Computed values

r²SCAN gives cubic Rh3 Ti1 in No. 221 (under uniaxial strain of +3% in the [111] direction, other dimensions fixed) a frequency of the lowest Γ-point optical mode (negative values denote imaginary frequencies) of 140.3 cm^-1.
r²SCAN gives monoclinic K2 S4 Sc1 U1 in No. 10 a magnetization of 0.17 T and a spin polarization ratio at the Fermi level of 87 %.
r²SCAN predicts that monoclinic As4 Li7 Sb1 in No. 15 has a ΔH_f of -0.66 eV atom⁻¹.
r²SCAN predicts that orthorhombic Fe1 Zn1 Zr1 in No. 74 has an unscreened free-carrier plasma energy ħω_p of 3.88 eV, a smallest principal value of unscreened ħω_p of 3.49 eV, a first (lowest) plasmon energy of 15.71 eV, a −ε_1/ε_2 at 633 nm of 0.04, a solar absorptance of an opaque sample of 41 % and a T_lum (film thickness 10 nm) of 24 %.
r²SCAN predicts that orthorhombic As1 Co1 Rh1 in No. 62 has a volume per atom of 12.9 Å^3/atom. In the lab, As1 Co1 Rh1 (Pnma) shows a volume of 12.99 Å³/atom (diffraction).
r²SCAN predicts that tetragonal Pd1 Pt6 U1 in No. 123 has a DOS at E_F of 0.72 per eV per atom.
r²SCAN gives orthorhombic As1 V1 Zr1 in No. 62 a net spin moment of 0.00 μ_B/atom.
r²SCAN+rVV10 gives trigonal La2 S2 Te1 in No. 164 (at T = 300 K) a cubic anharmonic force as a percentage of the harmonic force at classical thermal displacements of 19, a percent 4-phonon contribution to τ⁻¹ of heat-carrying phonons of 9 and a percentage of κ_lat carried by phonon coherences of 1.
r²SCAN predicts that ScTi6Ge4 in R-3m has an unscreened plasma frequency of 2.82 eV, a Fermi-surface rms average of v_F of 2.70 ×10⁵ m/s, a λ × ρ_0 of 17.8 ×10⁻¹⁶ Ω m², a smallest intraband plasma frequency of 1.88 eV, a maximum Drude plasma frequency of 3.19 eV and a ρλ along the most favorable axis of 14.1 ×10⁻¹⁶ Ω m².
HSE06 predicts that monoclinic Ni4 Sb4 Ti1 Zr2 in No. 6 has a largest absolute integrated magnetization in any Ti atomic sphere of 0.67 μB and a largest absolute integrated magnetization in any Ni atomic sphere of 0.20 μB.
r²SCAN+rVV10 with HSE06 band edges predicts that a P dopant on a S site (P(S)) in orthorhombic Ba3 S2 Se5 Th1 in No. 44 has a (3+/+) defect level above the top of the valence band of 0.35 eV, a (3+/+) defect level below the bottom of the conduction band of 2.14 eV, a (+/0) defect level above the top of the valence band of 0.65 eV, a (+/0) defect level below the bottom of the conduction band of 1.83 eV, a (0/-) defect level above the top of the valence band of 1.17 eV and a (0/-) defect level below the bottom of the conduction band of 1.32 eV.
r²SCAN+rVV10 with HSE06 band edges predicts that the scheelite-type SrZnF4(001)/monoclinic As2Te3(001) interface has a valence band discontinuity ΔE_v (positive if higher in SrZnF4) of -5.24 eV and a conduction band discontinuity ΔE_c (positive if higher in SrZnF4) of 1.75 eV.
r²SCAN+rVV10 gives defect chalcopyrite mercury gallium telluride in No. 82 a √⟨u_c²⟩ of Hg at 298 K of 0.153 Å, a root-mean-square displacement of mercury perpendicular to the c axis at 298 K of 0.146 Å, a √⟨u_c²⟩ of Ga at 298 K of 0.115 Å, a root-mean-square displacement of gallium perpendicular to the c axis at 298 K of 0.124 Å, a √⟨u_c²⟩ of Te at 298 K of 0.116 Å and a root-mean-square displacement of tellurium perpendicular to the c axis at 298 K of 0.119 Å.
HISS predicts that TiCu2Al in Fm-3m (-0.8% biaxial strain in the (001) plane) has a frequency of the lowest Γ-point optical mode (negative values denote imaginary frequencies) of 151.2 cm^-1.
r²SCAN predicts that triclinic Al1 In2 in No. 2 has a ΔH_f of 0.01 eV atom⁻¹.
r²SCAN+rVV10 gives trigonal Br6 Ge1 Pm1 Tl1 in No. 149 a m_e* (∥ ab) of 1.6 m0 and an electron effective mass along c of 0.97 m0.
r²SCAN predicts that orthorhombic N3 O1 Zr4 (130) in No. 65 has a surface energy γ of 1.93 J/m^2.
Stillinger-Weber (force field) gives tetragonal Cd4 Se1 Te4 Zn1 in No. 119 an elastic stiffness constant C44 of 24.20 GPa, a VRH Poisson's ratio of 0.300, a longitudinal wave velocity of the polycrystalline aggregate of 3.595 km/s, a speed of sound (shear waves, polycrystal) of 1.922 km/s and a Debye temperature from elastic constants of 202.4 K.
r²SCAN gives Mg4GeS6 in Cc a number of 4s electrons per germanium atom in filled states of 1.2, a band center ε_4s − E_VBM of occupied Ge states of -10.04 eV, a number of 4p electrons per germanium atom in filled states of 2.3, a number of 3p electrons per sulfur atom in filled states of 5.1 and a band center ε_3p − E_VBM of occupied S states of -1.93 eV.
MS-PBEl gives trigonal As1 Cs1 F6 K1 in No. 156 an average DOS within approximately ±0.2 eV of the Fermi level of 0.523 states/eV per atom.
PET-OMat-S (machine-learned potential) predicts that hexagonal Hf2 O1 Si1 in No. 194 (biaxial ε_∥ = +1%, (0001) plane) has a volume per atom of 14.8 Å^3/atom.
PBEsol predicts that monoclinic Li2 Lu1 Se4 Y1 in No. 10 has a speed of sound (shear waves, polycrystal) of 2.285 km/s and a Debye temperature from elastic constants of 270.0 K.
a learned potential, harmonic, on a structure that the potential relaxed and DFT didn't predicts that trigonal C1 Hf2 N4 in No. 164 has a MLIP-predicted lowest ω_opt(Γ) (< 0 if imaginary) of 116 cm^-1, a ML-potential frequency of the top Gamma-point phonon excluding the LO shift of 2093 cm^-1, a lowest phonon frequency at cell-doubling wavevectors from a machine-learning potential (negative if imaginary) of 15 cm^-1, a wavenumber of the largest imaginary mode from a machine-learned force field (written as negative, 0 if absent) of 0 cm^-1, a maximum phonon frequency (machine-learning potential) of 2278 cm^-1 and a first moment of the normalised phonon DOS from a machine-learned potential of 497 cm^-1.
r²SCAN predicts that alpha-arsenic(III) telluride in No. 12 (temperature: 300, carriers: holes, doping: 19) has a thermoelectric power factor (PF) anisotropy ratio, best/worst axis, with hole doping optimized for the best axis (AMSET, T = 300 K) of 8.5, a ZT_max (p-type, T = 300 K, κ_ph assumed) of 0.45, a deformation potential E_def of the valence band of 2.5 eV and a high-frequency dielectric constant ε_∞ used in the AMSET calculation of 29.6.